Calculated properties

* rhombohedral SnSi7 (No. 160): PET-OMAD-S (machine-learned potential) (remark: without LO-TO splitting) highest Γ-point phonon frequency 485 cm⁻¹
* rhombohedral Mg4O3(CN2) (No. 166): HSE06 hybrid DFT calculated VBM–CBM gap 5.04 eV
* cubic Yb2Ge (No. 225): DFT (PBEsol) Hubbard-I promotion energy of an f electron into empty conduction states 0.5 eV
* tetragonal CeRuSi (No. 129): r2SCAN meta-GGA (remark: the magnetic order is undecided) largest atomic magnetic moment 0.97 Bohr magnetons, magnetization 0.24 T, spin polarization ratio at the Fermi energy (absolute value) 23 %, FM stabilisation energy against the most favourable competing order 2 meV per magnetic atom
* tetragonal TiCd (No. 129), biaxially strained by +1% in the (001) plane: PET-MAD-S 1.6 (machine-learned potential) volume 19.0 Å³/atom; vs experiment: unstrained TiCd (P4/nmm): volume = 18.88 Å³/atom (diffraction)
* cubic Cs2YMn(CN)6 (No. 225): r2SCAN meta-GGA formation energy -0.52 eV/atom
* trigonal Ag3BiI6 (No. 149): HSE06 with spin-orbit coupling proportion of conduction band edge spin polarization along one axis, HSE06 hybrid functional 43 %, CBM spin splitting (HSE06) 10 meV, HSE06 band gap including spin-orbit coupling 1.87 eV, single-axis spin fraction at the valence band edge in HSE06 100 %, VB-edge spin splitting Δ_v from HSE06 4 meV, linear spin-splitting coefficient at the conduction band minimum (HSE06) 0.20 eV Å
* tetragonal ThPtInGe2 (No. 107): r2SCAN+rVV10 formation energy -0.56 eV/atom